At the r²SCAN level, TcMg$_{2}$LiN$_{4}$ (Pc, monoclinic) shows a cell volume per atom of 12.4 Å³ per atom.
According to PBEsol, B$_{4}$P$_{3}$N (Cm, monoclinic) has a cell volume per atom of 10.1 Å³ per atom.
According to r²SCAN+U, MnCoO$_{2}$ (P3m1, trigonal) has a cell volume per atom of 12.6 Å³ per atom.
According to r²SCAN, Pa$_{2}$As$_{3}$ (P4/nmm, tetragonal) has a cell volume per atom of 22.8 Å³ per atom.
At the PBE level, MnBaO$_{2}$ (P3$_{1}$21, trigonal) shows a cell volume per atom of 17.0 Å³ per atom.
According to PET-MAD-S 1.6 (machine-learned potential), calcium carbide (CaC$_{2}$) (I4/mmm, tetragonal) has a cell volume per atom of 16.2 Å³ per atom. Experiment gives CaC2 (P-1) a volume of 16.32 Å³/atom (diffraction).
At the LDA level, Sb2Te3 (R-3m) shows a cell volume per atom of 31.4 Å³ per atom. In the lab, it shows a volume of 31.97 Å³/atom (302 K, diffraction).
At the r²SCAN+D4 level, MoS2 (P-6m2) shows a cell volume per atom of 19.8 Å³ per atom. In experiments on MoS2 (R3m), the volume is 17.61 Å³/atom (diffraction).
At the AM05 level, half-Heusler NiScSb shows a cell volume per atom of 18.3 Å³ per atom.
At the r²SCAN level, SrEuC$_{2}$O$_{6}$ (Pm, monoclinic) shows a cell volume per atom of 13.2 Å³ per atom.
According to r²SCAN+rVV10, strontium hydroxyfluoride (Sr(OH)F) (Cm, monoclinic) has a cell volume per atom of 12.2 Å³ per atom.
At the PET-OMat-S (machine-learned potential) level, epsilon-HfH2 (I4/mmm) shows a cell volume per atom of 8.7 Å³ per atom. Measurements on it find a volume of 8.79 Å³/atom (diffraction).